| compound | space group | case | measured | functional | remark | result |
|---|---|---|---|---|---|---|
| B4 In1 Sb5 | Imm2, #44 | - | - | r2SCAN meta-GGA | - | DOS near E_F (about ±0.2 eV) 0.073 states/eV per atom |
| La1 Pd1 Si2 | Cmcm, #63 | - | - | r2SCAN meta-GGA | - | incompressibility 111 GPa |
| Co(0001) [P6₃/mmc] contact on SrCO₃(100) [Pnma] | - | - | - | r2SCAN+rVV10 with HSE06 band edges | this method failed a lab check: a barrier's change between two metals on one substrate | n-type Schottky barrier 2.71 eV; p-type Schottky barrier 3.70 eV |
| As6 Co1 Rh1 | C2/m, #12 | - | - | r2SCAN meta-GGA | - | EFG V_zz (Co) -2.31 ×10²¹ V/m²; cobalt electric field gradient (EFG) asymmetry parameter 0.42; magnitude of the Co quadrupole coupling constant 23.5 MHz; frequency of the uppermost Co NQR line 4.94 MHz; EFG V_zz (Rh) -2.43 ×10²¹ V/m²; rhodium electric field gradient (EFG) asymmetry parameter 0.47 |
| Mg1 O5 Te2 | Pbcn, #60 | electrons as charge carriers | - | r2SCAN + spin-orbit coupling | - | maximum power factor divided by relaxation time at 300 K 8.1 ×10¹⁰ W/(m K² s); maximum power factor divided by relaxation time at 600 K 17 ×10¹⁰ W/(m K² s) |
| Ca1 Ga1 In1 La1 | F4̄3m, #216 | - | - | r2SCAN meta-GGA | - | Ga 4p PDOS at E_F (states/eV/Ga atom) 0.52 |
| Co1 Fe3 | P4/mmm, #123 | - | - | PBEsol+DMFT at 600 K with a fixed double counting | - | smaller of the magnetic-ion shares of the valence and conduction band edge states in DMFT, taken as 0 when no gap exists or a wide band sets it 0.00 %; mean persistent Fe moment (DMFT) 2.00 Bohr magnetons |
| HfTi2N2 | Immm | (011) surface | - | r2SCAN meta-GGA | - | surface energy per unit area 2.32 J/m2 |
| Ge4 La3 Pd4 | Immm, #71 | - | - | r2SCAN meta-GGA | - | Re(ε) at 633 nm 0.33; imaginary dielectric function ε_2(633 nm) 8.9 |
| Ba3 Cu2 Pd2 | C2/m, #12 | (010) facet, 4.4 Å film | - | GGA-PBEsol | - | electron work function 2.16 eV |
| B31 nickel monosilicide | - | +1% uniaxial strain along [100] | NiSi (Pnma): highest zone-centre phonon 398 cm⁻¹ (film, Raman scattering at room temperature) | r2SCAN meta-GGA | without LO-TO splitting | ω_max(Γ) 414 cm-1 |
| Ge1 In3 Pt2 Sc2 | Cm, #8 | - | - | r2SCAN meta-GGA | - | bare conduction-electron plasma energy E_p 3.34 eV; minimum unscreened plasma energy over polarizations 2.92 eV; lowest plasmon energy ħω_pl 13.19 eV; solar absorptance α_s (opaque) 45 %; luminous transmittance of a 10 nm thick film 22 %; energy width ΔE of the hyperbolic window 0.00 eV |
| Ba1 In6 Zn1 | P4/mmm, #123 | - | - | r2SCAN meta-GGA | - | net spin moment 0.00 μB/atom |
| Cu2MoO4(SeO3) | P21/c | - | - | r2SCAN+U+rVV10 | - | maximum local spin magnetic moment μ_spin within a sphere 0.73 Bohr magnetons; ΔE (lowest non-altermagnetic order minus lowest altermagnetic order) -0.2 meV per magnetic atom |
| Pd3Bi | Pmma | - | - | r2SCAN meta-GGA | - | calculated E_g^SOC 0.00 eV |
| As3 Ti5 | Pnma, #62 | - | - | r2SCAN meta-GGA | - | V/N 16.0 Å^3/atom |
| Ag3 Cl6 I2 Ru1 | C2/m, #12 | - | - | r2SCAN+rVV10 | - | V/N 25.0 Å^3/atom |
| NaIn5S8 | F-43m | - | - | r2SCAN meta-GGA | - | d_NN(In–S) 2.54 angstrom; d_NN(Na–S) 2.56 angstrom |
| Cu1 I1 La1 P1 | R3̄m, #166 | - | - | r2SCAN+rVV10 | - | energy above the hull (EAH) 33 meV per atom; cohesive energy of the solid 4.56 eV per atom; ρ 5.68 g cm⁻³; formation energy per atom including spin-orbit coupling -1.212 eV per atom |
| Cl1 Cs2 I5 Sn1 | I4mm, #107 | - | - | r2SCAN+rVV10 | - | EFG V_zz (Cl) 17.2 ×10²¹ V/m²; chlorine electric field gradient (EFG) asymmetry parameter 0.00; magnitude of the Cl quadrupole coupling constant 34.0 MHz; frequency of the uppermost Cl NQR line 17.0 MHz |
| Ag1 Al1 Sn1 | P1̄, #2 | - | - | r2SCAN meta-GGA | - | d_NN(Ag–Al) 2.68 angstrom; d_NN(Ag–Sn) 2.96 angstrom |
| Co1 Ga4 Sc5 | P4/mmm, #123 | - | - | r2SCAN meta-GGA | - | local magnetic moment on Co 1.49 Bohr magnetons |
| Ba4 Cu1 Ga1 N4 | Cmmm, #65 | (001) facet | - | r2SCAN+rVV10 | - | surface energy per unit area 0.55 J/m2 |
| Cu2 Ga1 Hf1 | P6₃/mmc, #194 | (112̄3) facet | - | GGA-PBEsol | - | electron work function 4.24 eV |